Simulation summary

At the r2SCAN level, cubic BaMoO3 shows a calculated E_gap of 0.00 eV. According to r2SCAN, LaNiZnAl (R3m) has an E_f of -0.44 eV per atom. At the r2SCAN level, K3Zn4F12 (Im-3m) shows a real part of the dielectric function at 633 nm of 1.2 and an imaginary part of the dielectric function at 633 nm of 0.32. According to r2SCAN + spin-orbit coupling, Sr2ZnAsP (Cmc21) has a Sa (undoped, 600 K) of -158 uV/K, a Sa (undoped, 900 K) of -213 uV/K, an undoped b-axis Seebeck coefficient at 600 K of -97 uV/K, an undoped b-axis Seebeck coefficient at 900 K of 128 uV/K, a Seebeck coefficient Sc of the undoped material at 600 K of -666 uV/K and a Seebeck coefficient Sc of the undoped material at 900 K of -402 uV/K. According to r2SCAN+U and HSE06, Ba2MnSnO6 (Fm-3m) has an ωLO,max of 685 cm-1. At the r2SCAN+rVV10 level, NaLi3PtO4 (P1) shows an E_f of -1.39 eV per atom. According to HSE06, L12 VPd3 (uniaxial strain ε = +1.5% along [111]) (remark: not the ground state) has a calculated E_gap of 0.00 eV. According to r2SCAN, trigonal dititanium carbide (R-3m) has a modulus of elasticity in shear of 69 GPa and a tensile modulus of 179 GPa. According to r2SCAN, AgHgVO4 (C2) (remark: has imaginary modes) has an ε∞ of 5.05, a n of 2.25, a birefringence magnitude of 0.130, a normal-incidence reflectance below the band gap of 0.147, an αe of 13.6 Å³ per formula unit and an ωLO,max of 889 cm-1. At the r2SCAN level, Sr3Ni2In3 (C2/m) shows a magnetic moment per atom of 0.00 Bohr magnetons per atom. According to r2SCAN, Fe9Co7 (Pm-3m) has a calculated density of 8.35 g cm⁻³, an E_hull (compound itself excluded from the hull) of -5 meV per atom, a cohesive energy Ec of 4.89 eV per atom and a N(EF) of 0.21 per eV per atom. At the r2SCAN+rVV10 with HSE06 band edges level, I4/mmm Ca4P2O(001) on top of C2/c GdNbO4(110) (remark: 4f levels left out) shows a valence-band offset (Ca4P2O minus GdNbO4) of 4.30 eV and a conduction-band offset (Ca4P2O minus GdNbO4) of 1.15 eV. At the r2SCAN+rVV10 level, Aem2 Bi2TeO5(100) on a R3m MoS2(0001) substrate shows an ideal work of separation of 0.36 J/m², a minimum interfacial distance of 3.21 angstrom and an interface dipole barrier of -0.11 eV. At the r2SCAN level, Hf3Zr2Pt2 (C2/m) shows an average Bader volume of Hf of 18.5 Å3, an average Bader volume of Zr of 18.1 Å3 and an average Bader volume of Pt of 27.6 Å3. At the r2SCAN-L level, moncheite (platinum ditelluride) (uniaxial strain ε = -0.5% along [11-20]) shows an average volume per atom of 26.5 Å^3/atom. Measurements on unstrained PtTe2 (P-3m1) find a volume of 24.43 Å³/atom (diffraction). At the r2SCAN with HSE06 band edges level, a Nd dopant on a Ba site in Ba2Ge (Pnma) (Wyckoff 4c, x = 0.15, y = 0.25, z = 0.58, in the chemical potential limit that most favors the defect) (remark: further charges may be stable) shows a formation energy ΔEf with the Fermi level at the center of the bandgap of -0.10 eV. At the r2SCAN level, NiPtCu2 (C2/m) shows an EFG Vzz (Ni) of -4.78 ×10²¹ V/m², a ηQ(Ni) of 0.12, a size of the Ni NMR quadrupolar coupling CQ of 18.7 MHz, a frequency of the uppermost Ni NQR line of 9.39 MHz, an EFG Vzz (Cu) of -1.56 ×10²¹ V/m² and a ηQ(Cu) of 0.31. At the r2SCAN level, LaMg2VN4 (Pmn21) (at 300 K) shows an ω at 50% κph accumulation of 57 cm-1 and an ω at 90% κph accumulation of 237 cm-1. At the r2SCAN+rVV10 level, Tl2SrBr4 (C2/m) shows an energy above the convex hull of 49 meV per atom, a cohesive energy Ec of 3.34 eV per atom, a calculated density of 5.73 g cm⁻³ and an E_form (SOC) of -1.493 eV per atom. At the r2SCAN level, RbK2In3F12 (R-3m) shows a DOS effective mass md* of the conduction band of 0.64 mₑ, a CB effective density of states at 300 K of 1.3e+19 cm^-3, a CB1–CB2 separation of 2.90 eV, an effective mass of holes of 20 mₑ, a density-of-states mass md* for holes of 22 mₑ and a Nv at 300 K of 2.7e+21 cm^-3. At the HSE06 level, K3GaTe3 (P21/c) shows a calculated minimum direct band gap of 2.35 eV, a calculated fundamental gap including spin–orbit effects of 2.15 eV and a calculated smallest direct gap including spin–orbit coupling (SOC) of 2.15 eV. At the r2SCAN level, Ba4Ga5AlO12Te (I-4) shows an average volume per atom of 20.5 Å^3/atom. According to HSE06, a neutral Co-site vacancy (site 1 of 13) in Co13Pd (Cm) (42-atom supercell) (remark: doubtful: the run may have ended in a false, metastable or unconverged electronic or spin state) has an electronic DOS in a window of about ±0.4 eV centered on the Fermi energy of 0.287 states/eV per atom, a spin polarisation near the Fermi level of -35.93 %, a total spin moment per cell of 74.06 μ_B and a maximum site-projected spin moment of 2.173 μ_B. According to PBEsol, Zr4RuCu (Cmmm) has a softest optical mode frequency at q = 0 (negative if unstable) of 94.64 cm-1. According to r2SCAN+rVV10, Fd-3m ZnAl2S4(100) on a R-3c TeO3(01-12) substrate has an ideal work of separation of 2.07 J/m², a minimum interfacial distance of 1.76 angstrom and an interface dipole barrier of -0.904 eV. At the PBEsol level, Hf3PtS7Te (R3m) shows a softest optical mode frequency at q = 0 (negative if unstable) of 59.30 cm-1. According to PET-OMat-S (machine-learned potential), YCoIn2 (Cmcm) has an average volume per atom of 20.9 Å^3/atom. At the r2SCAN+rVV10 level, AuAlSe2 (P42/m) shows a modulus of elasticity in shear of 8.8 GPa, a tensile modulus of 22.9 GPa, a Poisson's ratio σ of 0.29, a calculated density of 5.77 g cm⁻³, an incompressibility K of 17.3 GPa and a universal elastic anisotropy (AU) of 1.7. At the LDA level, CaMnRhP2 (I-4m2) shows a softest optical mode frequency at q = 0 (negative if unstable) of 192.0 cm-1. According to r2SCAN, SrRu2O6 (P-31m) (-1.5% biaxial strain in the (0001) plane) has an average volume per atom of 13.5 Å^3/atom. According to r2SCAN, Hf4Si2CO (P-3m1) has an incompressibility of 172 GPa. At the r2SCAN level, TlLa(CO3)2 (C2/c) shows an energy above the convex hull of 3 meV per atom, a cohesive energy Ec of 5.91 eV per atom, a calculated density of 5.15 g cm⁻³ and an E_form (SOC) of -2.063 eV per atom.